Calculated properties

hexagonal LiMgP (space group P6₃mc) | HLE16 | computed min. direct gap: 2.770 eV
rock salt ZnO (space group Fm3̄m), uniaxial strain ∥ [111]: -1.5%, transverse dimensions constant | LDA (VWN) | computed min. direct gap: 2.370 eV [experiment: unstrained ZnO (wurtzite, P63mc): band gap = 3.37 eV (bulk)]
trigonal Mg₄SnZnO₆ (space group P3̄m1) | hybrid DFT (HSE06) | computed min. direct gap: 1.458 eV | median optical excitation energy: 4.924 eV
tetragonal Zr₂N₂O (space group I4/mmm) | hybrid DFT (HSE06) | computed min. direct gap: 3.066 eV
trigonal ZrSn₂S₅Se (space group P3m1) | sX-LDA | computed min. direct gap: 1.649 eV | orientationally averaged effective hole mass (harmonic average): 0.638 m₀
wadsleyite (Mg2SiO4) (space group Imma) | DFT (r2SCAN) | computed min. direct gap: 5.600 eV [experiment: Mg2SiO4 (forsterite, Pnma): band gap = 8.8 eV (298 K, approximate value)]
monoclinic Ag₃P₁₁ (space group Cm), +2% biaxial strain parallel to (100), zero out-of-plane strain | r2SCANh | computed min. direct gap: 1.934 eV | median optical excitation energy: 4.817 eV
tetragonal NaSr₂AsO (space group P4/mmm) | hybrid DFT (HSE06) | computed min. direct gap: 1.195 eV
Sc2InAlN4 (space group R-3m), +1.5% biaxial strain in the (0001) plane | hybrid DFT (HSE06) | computed min. direct gap: 3.462 eV
SrCa3S4 (space group Cmmm) | hybrid DFT (HSE06) | computed min. direct gap: 3.427 eV
ε-InSe (space group P-6m2), +2.4% uniaxial strain along [0001], other dimensions held | DFT (r2SCAN) | computed min. direct gap: 1.005 eV [experiment: unstrained InSe (P-6m2): band gap = 1.31 eV (4 K, near-band-edge photoluminescence peak)]
rhombohedral Cd₂InBiO₆ (space group R3) | DFT (r2SCAN) | computed min. direct gap: 0.397 eV
monoclinic AuCl₃ (space group P2₁/c), 4 GPa | DFT (LDA) | computed min. direct gap: 1.022 eV
3R-MoSe₂ | DFT (LDA) | computed min. direct gap: 1.476 eV [experiment: MoSe2 (P63/mmc): smallest direct gap = 1.42 eV (bulk)]
monoclinic CaTeF₆ (space group C2/m) | hybrid DFT (HSE06) | computed min. direct gap: 5.756 eV | isotropic shear modulus μ (Hill approximation): 17.92 GPa | Young's modulus E in the Hill approximation: 41.89 GPa | ν (Hill average): 0.169 | polycrystalline P-wave velocity: 3.947 km s⁻¹ | S-wave velocity of the polycrystalline material: 2.491 km s⁻¹
monoclinic B₄NP₂As (space group Pm) | hybrid DFT (HSE06) | computed min. direct gap: 1.013 eV | orientationally averaged effective hole mass (harmonic average): 0.310 m₀